Calculated properties

We ran r2SCAN on MgP₂ (No. 33) and found that its lowest optical phonon at the zone centre (negative if imaginary) is 68.71 cm⁻¹, its mean linear thermal expansion coefficient at 300 K is 3.208 10⁻⁶/K, its mean Grüneisen parameter at 300 K is 0.374, its heat capacity at constant pressure at 300 K is 63.69 J/(mol K) and its entropy at 298.15 K is 71.28 J/(mol K).
When Ba₄OCl₆ (No. 186) is calculated with r2SCAN+rVV10, the isochoric heat capacity (50 K) is 111 J/(mol K), the isochoric heat capacity (100 K) is 198 J/(mol K), the isochoric heat capacity (200 K) is 249 J/(mol K), the isochoric heat capacity (298 K) is 262 J/(mol K), the isochoric heat capacity (600 K) is 271 J/(mol K) and the isochoric heat capacity (1000 K) is 273 J/(mol K).
When KTl₂NiBr₆ (No. 14) is calculated with r2SCAN+U+rVV10, the energy above hull is 92 meV/atom, the states at Fermi level is 0.52 per eV per atom, the unenhanced Sommerfeld coefficient is 12.3 mJ/(mol K²), the density is 5.48 g/cm³ and the formation energy with spin-orbit coupling is -0.886 eV/atom.
When PdAg₂Au (No. 123) is calculated with r2SCAN, the energy above hull is 0.0 meV/atom, the cohesive energy is 3.43 eV/atom, the states at Fermi level is 0.28 per eV per atom, the unenhanced Sommerfeld coefficient is 2.60 mJ/(mol K²), the density is 12.94 g/cm³ and the formation energy with spin-orbit coupling is -0.116 eV/atom.
We ran r2SCAN, harmonic on Ag₂SiP₂ (No. 122) (element: Ag) and found that its ratio of the lowest phonon gap's upper edge to its lower (1 if there is no gap) by r2SCAN is 1.25, its zero-point energy by r2SCAN is 40.8 meV per atom, its vibrational entropy at 298 K by r2SCAN is 165.5 J/(mol K), its mean frequency of Ag's vibrations by r2SCAN is 78 cm⁻¹, its mean force constant of Ag by r2SCAN is 53 N/m and its root-mean-square displacement of Ag along one axis at 0 K by r2SCAN is 0.0506 Å.
We ran r2SCAN on YbMg2 (P63/mmc) and found that its energy above hull is 0.0 meV/atom, its cohesive energy is 1.94 eV/atom, its states at Fermi level is 0.93 per eV per atom, its unenhanced Sommerfeld coefficient is 6.57 mJ/(mol K²), its density is 4.57 g/cm³ and its formation energy with spin-orbit coupling is -0.126 eV/atom. Experiment gives YbMg2 (P63/mmc) a formation enthalpy of -41 kJ/mol, or -0.14 eV per atom (by high-temperature drop calorimetry).
When Ba₅S₄Br (No. 71) is calculated with r2SCAN+rVV10, the energy above hull is 11 meV/atom, the cohesive energy is 4.84 eV/atom, the states at Fermi level is 0.25 per eV per atom, the unenhanced Sommerfeld coefficient is 5.9 mJ/(mol K²) and the density is 4.52 g/cm³.
We ran r2SCAN on ZnP₃O₉ (No. 9) and found that its energy above hull is 98 meV/atom, its cohesive energy is 4.87 eV/atom, its states at Fermi level is 0.27 per eV per atom, its unenhanced Sommerfeld coefficient is 8.3 mJ/(mol K²) and its density is 3.10 g/cm³.
We ran r2SCAN on MoGa5 (R-3c) and found that its energy above hull is 106 meV/atom, its cohesive energy is 3.34 eV/atom, its states at Fermi level is 0.21 per eV per atom, its unenhanced Sommerfeld coefficient is 3.00 mJ/(mol K²) and its density is 7.80 g/cm³.
When Ba₂Nb₅O₉ (No. 123) is calculated with r2SCAN, the isochoric heat capacity (50 K) is 48 J/(mol K), the isochoric heat capacity (100 K) is 138 J/(mol K), the isochoric heat capacity (200 K) is 262 J/(mol K), the isochoric heat capacity (298 K) is 322 J/(mol K), the isochoric heat capacity (600 K) is 376 J/(mol K) and the isochoric heat capacity (1000 K) is 390 J/(mol K).
We ran PBEsol+DMFT on MoPt₃ (No. 221) and found that its electronic heat capacity coefficient γ is 25.232 mJ/(mol K²).
When Ba₂Pt₂Cu (No. 71) is calculated with r2SCAN, the energy above hull is 68 meV/atom, the cohesive energy is 4.51 eV/atom, the states at Fermi level is 0.33 per eV per atom, the unenhanced Sommerfeld coefficient is 3.85 mJ/(mol K²), the density is 9.63 g/cm³ and the formation energy with spin-orbit coupling is -0.613 eV/atom.